tetragonal Ba1 Co2 O4 (I-4); r²SCAN+U; density 4.67 g/cm³
rhombohedral manganese hexafluorozirconate (R-3); r²SCAN+U; calculated least direct gap 4.74 eV
trigonal Be1 Se1 Te1 Zn1 (P3m1), -1.5% biaxial (0001) strain at constant perpendicular cell length; optB86b-vdW+U; energy relative to the unstrained cell 4.774 meV/atom; mean in-plane stress, positive in tension -2.319 GPa
spinel Lu2MnSe4; r²SCAN+rVV10; net magnetic moment 0.00 μB per atom
rhombohedral ordered In0.5Al0.5N (R3m), (0001) biaxial strain, ε = +0.8%; PET-OMAD-S (machine-learned potential); volume 13.1 Å³ per atom
trigonal Cu7 In4 Ni1 (P-3m1); DFT (PBEsol); density of states within about 0.4 eV of the Fermi level 0.264 states/eV per atom
rhombohedral Cu2 Ga1 O4 Sc1 (R-3m), 2/2 superlattice; MACE-MPA-0 (machine-learned potential); formation energy -1.97 eV per atom
CaAuAs (F-43m); DFT-LDA; density of states within about 0.2 eV of the Fermi level 0.050 states/eV per atom
rhombohedral germanium monosulfide (R3m); DFT (PBEsol); volume 19.3 Å³ per atom [lab value: GeS (Pnma): volume = 20.48 Å³/atom (diffraction)]
cubic boron arsenide (F-43m); DFT (PBE); mean electron effective mass 0.30 electron masses
Y3BeB5 (P-62m); DFT (PBE); shear modulus 122 GPa; Young's modulus 285 GPa
tetragonal As2 Ni2 Pr1 (P4/nmm); a learned potential, quasi-harmonic to first order, on a structure that the potential relaxed and DFT didn't; mean linear thermal expansion at 300 K by a learned potential 12.4 10⁻⁶/K; mean linear thermal expansion from 300 to 1000 K by a learned potential 12.9 10⁻⁶/K; mean Grüneisen parameter at 300 K by a learned potential 1.99; thermal pressure coefficient at 300 K by a learned potential 4.74 MPa/K; thermal expansion along a at 300 K by a learned potential 16.2 10⁻⁶/K; thermal expansion along b at 300 K by a learned potential 16.2 10⁻⁶/K
AgCd (Pm-3m), at 3 GPa; DFT (PBE); volume 18.7 Å³ per atom [lab value: AgCd (Pm-3m) at ambient pressure: volume = 18.46 Å³/atom (diffraction)]
rock-salt lithium chloride (Fm-3m); DFT (PBEsol) (remark: doubtful); mean Grüneisen parameter at 300 K 1.855 [lab value: Grüneisen parameter = 1.639 (rock salt, 300 K)]
CrSbSe3 (Pnma); r2SCAN meta-GGA; density 5.62 g/cm³; cohesive energy 3.30 eV/atom
tetragonal Cl2 Rh4 Ru2 Y7 (I4/mmm), wavelength: 633, thickness: 10; r²SCAN+rVV10, for the best-conducting or the mean polarisation; energy of the lowest plasmon for the best-conducting or the mean polarisation 10.63 eV